First ionization energy
- actinium (Ac): 5.38 eV
- thorium (Th): 6.31 eV